Formula  Symmetry  Case  Theory  Result  lab value
tetragonal MgZr$_3$N$_4$  I4/mmm, tetragonal  (101) surface, outermost layer ZrN, subsurface MgN  r²SCAN  work function 2.17 eV  -
monoclinic Y$_8$PtGa$_2$  C2/m, monoclinic  -  r²SCAN  states at the Fermi level per eV per atom of its element (Y 4d) 0.79; states at the Fermi level per eV per atom of its element (Pt 5d) 0.19; states at the Fermi level per eV per atom of its element (Ga 4s) 0.015; states at the Fermi level per eV per atom of its element (Ga 4p) 0.23  -
junction between SiGe (Ge content 12.5%) and Ge, (001) orientation, at the in-plane lattice constant of Si  -  -  HSE06 + SOC  electron barrier from the first layer into the second 0.361 eV; hole barrier from the first layer into the second -0.928 eV; computed first layer's gap 1.02 eV; computed second layer's gap 0.455 eV  -
rhombohedral Sc$_4$Zr$_5$  R$\bar{3}$m, rhombohedral  (11$\bar{2}$0) surface  r²SCAN  work function 3.14 eV  -
tetragonal Sr$_2$Cr$_3$As$_2$O$_2$  I$\bar{4}$m2, tetragonal  -3% biaxial strain parallel to (001)  GGA-PBEsol  volume 15.8 Å³/atom  -
tetragonal Co$_2$RhIr  P4mm, tetragonal  -  r²SCAN  electrons per atom (filled shells, Co 3d) 7.7; band centre from the Fermi level (filled shells, Co 3d) -3.03 eV; electrons per atom (filled shells, Rh 4d) 8.2; band centre from the Fermi level (filled shells, Rh 4d) -3.17 eV; electrons per atom (filled shells, Ir 5d) 7.9; band centre from the Fermi level (filled shells, Ir 5d) -3.61 eV  -
Mo2CrGa  Ama2  -  r²SCAN  field gradient Vzz (Cr) 1.70 ×10²¹ V/m²; field gradient's asymmetry (Cr) 0.80; quadrupole coupling size (Cr) 6.17 MHz; highest NQR line (Cr) 3.40 MHz; field gradient Vzz (Ga) -1.49 ×10²¹ V/m²; field gradient's asymmetry (Ga) 0.24  -
orthorhombic BaB$_2$S$_6$  Cmce, orthorhombic  at 300 kelvin  r²SCAN  frequency below which heat is carried in 100 nm grains (50%) 68 cm-1; frequency below which heat is carried in 100 nm grains (90%) 254 cm-1  -
tetragonal Pd$_9$Cu$_2$Au  P4/mmm, tetragonal  -  r²SCAN  hydrostatic bulk modulus 177 GPa  -
rhombohedral ordered NiGa$_{0.75}$Al$_{0.25}$  R3, rhombohedral  -  r²SCAN  mean Bader charge (Ni) -0.67 e; mean Bader charge (Ga) 0.27 e; mean Bader charge (Al) 1.87 e  -
hexagonal La$_3$MgAlS$_7$  P6$_3$, hexagonal  -  r²SCAN  mean electron mass 1.20 m_e  -
monoclinic Sc$_6$GeS$_5$  C2/m, monoclinic  -  r²SCAN  shear modulus 61.8 GPa; Young's modulus 153 GPa; Poisson ratio 0.24; density 3.81 g/cm³; hydrostatic bulk modulus 98.8 GPa; universal anisotropy index 0.77  -
orthorhombic ScCoBC  Pmm2, orthorhombic  2/2 superlattice  WC  density of states within about 0.4 eV of the Fermi level 0.583 states/eV per atom  -
rhombohedral LiCr$_{11}$O$_{17}$  R3m, rhombohedral  -  PBE+U  largest spin moment on one atom 3.390 μB  -
rhombohedral ordered CdTe$_{0.25}$Se$_{0.75}$  R3m, rhombohedral  $\mathrm{In_{Cd}}$ center, on the 3a site, fractional coordinates 0, 0, 0  r2SCAN+rVV10 with HSE06 band edges  transition level above valence band (+1/0) 0.90 eV; transition level below conduction band (+1/0) 0.02 eV  -
rhombohedral K$_3$Ag$_3$SbAs  R3m, rhombohedral  pressurized to 6 GPa  r²SCAN  computed band gap 1.01 eV  -
monoclinic KPbPS$_4$  P2$_1$/m, monoclinic  -  r2SCAN+rVV10  field gradient Vzz (P) 0.86 ×10²¹ V/m²; field gradient's asymmetry (P) 0.18  -
tetragonal barium ditelluride  I4/mcm, tetragonal  $\mathrm{Br_{Te}}$ center, in the growth environment that most promotes this defect  r2SCAN+rVV10 with HSE06 band edges  formation energy with Fermi level in mid gap 0.96 eV  -
BN  Fmm2  +4.5% shear strain between [100] and [010]  N12-SX  computed smallest direct gap 5.954 eV; hole mass (harmonic mean over directions) 0.900 m_e  BN (hexagonal (layered), P63/mmc): smallest direct gap = 6.42 eV (film, 300 K, photocurrent excitation spectroscopy)
monoclinic Ba4BiAsBr2  P2/m  -  r2SCAN+rVV10  electron mass (at 6° from the normal to the bc plane) 0.43 m_e; electron mass (along b) 0.45 m_e; electron mass (at 6° from c) 0.48 m_e  -
Im-3m Na(110) on Pnma Pt2Ge3(001), fit 2  -  -  r2SCAN+rVV10  work of separation 1.37 J/m²; shortest distance across 2.89 Å; contact potential -1.81 eV  -
SrOs2O6  P-31m  -  r²SCAN  lowest optical phonon at the zone centre (negative if imaginary) 102.0 cm⁻¹  -
tetragonal Zr$_4$Zn$_3$Al  P4/mmm, tetragonal  -  r²SCAN  electrons per atom (filled shells, Zr 4d) 3.4; band centre from the Fermi level (filled shells, Zr 4d) -1.71 eV; electrons per atom (filled shells, Zn 3d) 9.9; band centre from the Fermi level (filled shells, Zn 3d) -7.25 eV; electrons per atom (filled shells, Al 3p) 2.3; band centre from the Fermi level (filled shells, Al 3p) -2.72 eV  -
orthorhombic SbAsTe$_3$  Pnma, orthorhombic  -  r2SCAN+rVV10  field gradient Vzz (Sb) -15.7 ×10²¹ V/m²; field gradient's asymmetry (Sb) 0.31; quadrupole coupling size (Sb) 206 MHz; highest NQR line (Sb) 60.8 MHz; field gradient Vzz (As) -2.56 ×10²¹ V/m²; field gradient's asymmetry (As) 0.73  -
triclinic KInSiSe$_3$  P$\bar{1}$, triclinic  -  r2SCAN+rVV10  electrons per atom (filled shells, Se 4p) 4.6; band centre from the valence band top (filled shells, Se 4p) -2.97 eV  -
rhombohedral ScCu$_4$P$_2$  R$\bar{3}$m, rhombohedral  -  r²SCAN  electrons per atom (filled shells, Sc 3d) 2.0; band centre from the Fermi level (filled shells, Sc 3d) -3.06 eV; electrons per atom (filled shells, Cu 3d) 9.7; band centre from the Fermi level (filled shells, Cu 3d) -3.87 eV; electrons per atom (filled shells, P 3p) 4.2; band centre from the Fermi level (filled shells, P 3p) -4.85 eV  -
In2BiAs  I-42d  -  rSCAN  computed band gap 0.00 eV  -
Ag3CrO4F  P-43m  electrons  HSE06 + SOC  Seebeck coefficient at 900 K (doping 1e+18 per cm³) -824 μV/K; Seebeck coefficient at 900 K (doping 1e+19 per cm³) -626 μV/K; Seebeck coefficient at 900 K (doping 1e+20 per cm³) -428 μV/K; Seebeck coefficient at 900 K (doping 1e+21 per cm³) -237 μV/K  -
TaVIr2O8  Immm  +1% biaxial strain in the (001) plane, other dimensions held  AM05  net moment 0.08 μB/atom  -
rhombohedral Ni$_2$CrTaO$_6$  R3, rhombohedral  -  GGA-PBEsol  net moment 0.30 μB/atom  -
Bi4Se3  R-3m  -  HSE06+D3  energy of formation -0.29 eV/atom  -
monoclinic TaPtS$_2$Se$_2$  Cm, monoclinic  -  r2SCAN+rVV10  density of states within about 0.2 eV of the Fermi level 0.559 states/eV per atom  -